First-principles data

Crystal; Space group; Case; Functional; Result; observed
C₇H₆K₃N₃O₄PbS₃; P2₁/m, No. 11; -; r2SCAN+rVV10; "hole effective mass along [101] 3.0 m0; m_h* (∥ b) 3.2 m0"; -
ordered ZnTe₀.₅Se₀.₅; R3m, No. 160; -; HSE06, with r2SCAN's spin-orbit correction; calculated absorber band gap in the cell 1.29 eV; ZnTe0.5Se0.5 (alloy, F-43m): band gap = 2.12 eV
C54 TiSi2; Fddd; -3.6% biaxial strain in the (001) plane; PBEsol; lowest optical phonon frequency at Γ (imaginary shown as negative) 200.9 1/cm; -
monoclinic benzene (C₆H₆); -; -; LDA; mean atomic volume 8.3 Å3/atom; volume = 9.30 Å³/atom (298 K, diffraction)